compound & symmetry & system & measured & theory & remark & result \\
\hline
Mg$_{3}$S$_{2}$ & R32 & - & - & GGA-PBE & - & electronic DOS in a window of about ±0.2 eV centered on the Fermi energy 0.397 states/eV per atom \\
lithium triborate (LiB$_{3}$O$_{5}$) & Pna2$_{1}$ & - & LiB3O5 (orthorhombic, Pna21): density = 2.48 g/cm³ & r²SCAN & - & crystal density 2.99 g/cm3; E$_{hull}$ (compound itself excluded from the hull) 38 meV atom⁻¹; cohesive energy (E$_{coh}$) 6.37 eV/atom \\
Li2CaHfS4 & C2 & - & - & r2SCANh & - & atomic volume 19.5 Å^3/atom \\
LuCuO$_{2}$ & P6$_{3}$/mmc & - & - & r²SCAN & - & calculated direct gap E$_{g}$^dir 2.90 eV \\
CdXe$_{3}$ & P6$_{3}$/mmc & - & - & the Bethe-Salpeter equation (on r2SCAN's bands) & - & BSE-calculated electron–hole binding energy of the lowest-lying spin-singlet exciton 1.204 eV; first bright exciton energy above S$_{1}$ 0.000 meV; total oscillator strength of the lowest bright exciton 7.72 per nm³; f$_{osc}$ (first bright exciton, optimal polarization) 11.6 per nm³; singlet–triplet energy gap ΔE$_{ST}$ 1658.7 meV \\
Rb2SnO2 & P212121 & -0.5% biaxial strain in the (001) plane & - & GGA-PBE & - & elastic strain energy 0.198 meV atom⁻¹; average in-plane normal stress (+ tensile, − compressive) -0.225 GPa \\
2H-molybdenum diselenide & P6$_{3}$/mmc & - & - & optB86b-vdW & - & atomic volume 20.5 Å^3/atom \\
LiCaUF8 (lithium calcium uranium fluoride) & I-4 & - & - & r²SCAN & - & crystal density 4.87 g/cm3; E$_{hull}$ (compound itself excluded from the hull) 49 meV atom⁻¹; cohesive energy (E$_{coh}$) 5.25 eV/atom \\
Rb2CrF5 & Cmcm & - & - & r²SCAN & - & total magnetic moment per atom 0.00 μ_B/atom \\
CaBiO$_{2}$Br & I4mm & - & - & r²SCAN & - & total magnetic moment per atom 0.00 μ_B/atom \\
KInSn$_{2}$S$_{6}$ & C2/m & - & KInSn2S6 (layered SnS2-derived, trigonal, R-3m): band gap = 2.17 eV (powder, 300 K, UV-Vis diffuse reflectance) & G0W0 with spin-orbit coupling & - & calculated bandgap 3.07 eV \\
alpha-quartz silica & - & - & formation enthalpy = -910.9 kJ/mol (low quartz (α-quartz), 298 K) & PBE+D3(BJ) & doubtful: it includes the strain energy of another functional's geometry & E$_{f}$ -2.83 eV/atom \\
TbMn$_{6}$GaGe$_{5}$ & P$\bar{6}$m2 & - & - & r²SCAN & - & E$_{f}$ -0.27 eV/atom \\
barium nitride hydride (Ba$_{2}$NH) & R$\bar{3}$m & (0001)-plane biaxial strain: +1%, cell clamped out of plane & - & GGA-PBEsol & - & calculated minimum direct energy gap 1.287 eV \\
Cs$_{2}$MgH$_{4}$ & I4/mmm & - & - & r2SCAN+rVV10 & - & mean refractive index change per unit pressure 27.50 10⁻³ per GPa; highest photoelastic stress coefficient 8.08 per TPa; maximum acousto-optic figure of merit M$_{2}$ for longitudinal waves 19.2 10⁻¹⁵ s³/kg; highest value of the Brillouin figure n⁷p²/(ρv) 224.8 10⁻⁹ m² s/kg \\
NbSe2 & Cm & - & NbSe2 (P-6m2): volume = 22.24 Å³/atom (diffraction) & rev-vdW-DF2 & - & atomic volume 22.4 Å^3/atom \\
AgGaGeS4 & I-4 & - & AgGaGeS4 (Fdd2): band gap = 2.8 eV & r2SCAN+rVV10 & - & calculated bandgap 2.32 eV \\
HfTi$_{2}$CN$_{2}$ & P$\bar{3}$m1 & - & - & r²SCAN & - & atomic volume 10.5 Å^3/atom \\
Sr3Ga2N4 & C2/c & - & - & r²SCAN & without LO-TO splitting & highest phonon wavenumber at q = 0 (without LO–TO splitting) 631 cm^-1 \\
α-tin & - & (110) biaxial strain, ε = +0.75% & unstrained Sn (Fd-3m): volume = 34.19 Å³/atom (diffraction) & r²SCAN & - & atomic volume 35.8 Å^3/atom \\
Cs2CeI6 (cesium cerium iodide) & Fm-3m & - & - & r2SCAN+rVV10 & - & crystal density 4.70 g/cm3; E$_{hull}$ (compound itself excluded from the hull) -12 meV atom⁻¹; cohesive energy (E$_{coh}$) 3.20 eV/atom \\
InCr(BO$_{3}$)$_{2}$ & R$\bar{3}$ & - & - & r2SCAN+U & the magnetic order is undecided & largest site-resolved magnetic moment 2.48 Bohr magnetons; μ_0M_s 0.37 T; min(E$_{non}$-FM) − E$_{FM}$ 0.0 meV per magnetic atom \\
TiMo & Cmmm & - & - & r²SCAN & - & crystal density 7.48 g/cm3; cohesive energy (E$_{coh}$) 5.25 eV/atom; total DOS at the Fermi energy 1.33 per eV per atom \\
La$_{2}$Ni$_{2}$Se & R$\bar{3}$m & - & - & r2SCAN+rVV10 & - & total magnetic moment per atom 0.08 μ_B/atom \\